Calculated properties

VFe in Cmmm / DFT-r2SCAN / ρ_calc: 7.29 g/cm3 / energy relative to competing phases: 79 meV atom⁻¹ / cohesive energy: 4.70 eV per atom / N(EF): 0.67 per eV per atom
Y2Ir3Si5 in Ibam / DFT-r2SCAN / ρ_calc: 9.00 g/cm3 / cohesive energy: 6.34 eV per atom / N(EF): 0.331 per eV per atom
Ru2ClF5 in C2 / r2SCAN+rVV10 / ρ_calc: 5.16 g/cm3 / energy relative to competing phases: 32 meV atom⁻¹ / cohesive energy: 4.05 eV per atom
KSbSe2 in C2/c / r2SCAN+rVV10 / ρ_calc: 4.12 g/cm3 / energy relative to competing phases: -15 meV atom⁻¹ / cohesive energy: 3.09 eV per atom
PdTa2S6 in C2/m / r2SCAN+rVV10 / ρ_calc: 6.25 g/cm3 / energy relative to competing phases: -29 meV atom⁻¹ / cohesive energy: 5.38 eV per atom
RbI3 in C2/m / rev-vdW-DF2 / ρ_calc: 4.25 g/cm3
ReZn in P-6m2 / DFT-r2SCAN / ρ_calc: 14.52 g/cm3 / energy relative to competing phases: 70 meV atom⁻¹ / cohesive energy: 4.49 eV per atom / N(EF): 0.53 per eV per atom
DyPd2Ga in Pnma / DFT-PBE / ρ_calc: 9.97 g/cm3 / energy relative to competing phases: -39 meV atom⁻¹ / N(EF): 0.58 per eV per atom
FeP in P42/mmc / DFT-PBE / ρ_calc: 5.86 g/cm3 / energy relative to competing phases: 422 meV atom⁻¹ / cohesive energy: 4.40 eV per atom / N(EF): 0.60 per eV per atom; vs expt.: FeP (orthorhombic, Pnma): density = 6.07 g/cm³
chalcopyrite CuFeS2 / DFT-r2SCAN / ρ_calc: 4.23 g/cm3 / cohesive energy: 4.16 eV per atom; vs expt.: density = 4.18 g/cm³ (tetragonal)
AgRuF7 in C2/c / DFT-r2SCAN / ρ_calc: 3.87 g/cm3 / energy relative to competing phases: 9 meV atom⁻¹ / cohesive energy: 3.45 eV per atom
ordered Cs0.5K0.25Li0.25Br in I-42m / r2SCAN+rVV10 / ρ_calc: 3.73 g/cm3 / energy relative to competing phases: 59 meV atom⁻¹ / cohesive energy: 3.15 eV per atom
V6FeIr in Pm-3 / DFT-r2SCAN / ρ_calc: 8.82 g/cm3 / energy relative to competing phases: 3 meV atom⁻¹ / cohesive energy: 5.30 eV per atom / N(EF): 0.63 per eV per atom
HfFe6Al6 in C2/m / DFT-r2SCAN / ρ_calc: 6.30 g/cm3 / energy relative to competing phases: 10 meV atom⁻¹ / cohesive energy: 4.62 eV per atom / N(EF): 0.44 per eV per atom
MnPtO4 in P1 / r2SCAN+rVV10 / ρ_calc: 8.48 g/cm3 / energy relative to competing phases: 40 meV atom⁻¹ / cohesive energy: 4.83 eV per atom
Ta3O7F in Cmmm / DFT-r2SCAN / ρ_calc: 8.44 g/cm3 / energy relative to competing phases: -11 meV atom⁻¹ / cohesive energy: 7.22 eV per atom
NaLiCrO3 in Fddd / r2SCAN+U / ρ_calc: 3.82 g/cm3 / energy relative to competing phases: 62 meV atom⁻¹
Lu2TiAl3 in R-3m / DFT-r2SCAN / ρ_calc: 6.67 g/cm3 / energy relative to competing phases: -38 meV atom⁻¹ / cohesive energy: 4.50 eV per atom / N(EF): 0.53 per eV per atom
CsAgCl2 in P3121 / r2SCAN+rVV10 / ρ_calc: 3.75 g/cm3 / energy relative to competing phases: 61 meV atom⁻¹ / cohesive energy: 3.10 eV per atom
LiAgRa2F6 in Fm-3m / r2SCAN+rVV10 / ρ_calc: 7.48 g/cm3 / energy relative to competing phases: 82 meV atom⁻¹ / cohesive energy: 4.62 eV per atom
GdRu in Pm-3m / DFT-r2SCAN / ρ_calc: 10.78 g/cm3 / cohesive energy: 5.37 eV per atom / N(EF): 0.62 per eV per atom
CaZr2S4 in C2/m / DFT-r2SCAN / ρ_calc: 3.78 g/cm3 / energy relative to competing phases: 43 meV atom⁻¹ / cohesive energy: 5.60 eV per atom / N(EF): 0.42 per eV per atom
CoFeCl6 in R3 / r2SCAN+U / ρ_calc: 2.95 g/cm3 / energy relative to competing phases: 54 meV atom⁻¹
SrSi in Cmcm / DFT-PBEsol / ρ_calc: 3.594 g/cm3 / mean nearest-neighbour distance: 2.843 angstrom / a-axis lattice constant: 4.746 angstrom / b-axis lattice constant: 11.26 angstrom / c-axis lattice parameter: 4.002 angstrom / average of the 15 shortest interatomic distances from the Sr site: 3.611 angstrom; vs expt.: density = 3.47 g/cm³ (CrB type (CaSi isotype), single crystal, X-ray density), a = 4.83, b = 11.33, c = 4.04 Å (diffraction, on the paper's own axes)
ScTeI in Pmmn / r2SCAN+D4 / ρ_calc: 4.85 g/cm3 / energy relative to competing phases: 5 meV atom⁻¹
SrFe2As2 in I4/mmm / DFT-r2SCAN / ρ_calc: 5.80 g/cm3 / cohesive energy: 4.02 eV per atom / N(EF): 0.083 per eV per atom; vs expt.: density = 6.098 g/cm³ (ThCr2Si2 type, single crystal, 250 K, single-crystal x-ray diffraction)
O3-NaTiO2 / DFT-PBE / ρ_calc: 3.97 g/cm3 / energy relative to competing phases: 6 meV atom⁻¹ / cohesive energy: 5.59 eV per atom / N(EF): 0.45 per eV per atom
BaFe2O4 in Imm2 / r2SCAN+U / ρ_calc: 4.69 g/cm3; vs expt.: BaFe2O4 (hexagonal, P63/mmc): density = 4.78 g/cm³ (298 K, X-ray)
Zr2Pt2GaSb in I-42d, nonmagnetic calculation / r2SCAN+D3 / ρ_calc: 10.34 g/cm3
Li2ZnMo2N4 in P-3m1 / DFT-r2SCAN / ρ_calc: 6.52 g/cm3 / cohesive energy: 4.51 eV per atom
Ti6AlC2H in R3m / DFT-r2SCAN / ρ_calc: 4.25 g/cm3 / energy relative to competing phases: 65 meV atom⁻¹ / cohesive energy: 5.53 eV per atom / N(EF): 0.54 per eV per atom
SrCa2AsN in Pnma / DFT-r2SCAN / ρ_calc: 3.70 g/cm3 / energy relative to competing phases: 17 meV atom⁻¹ / cohesive energy: 3.94 eV per atom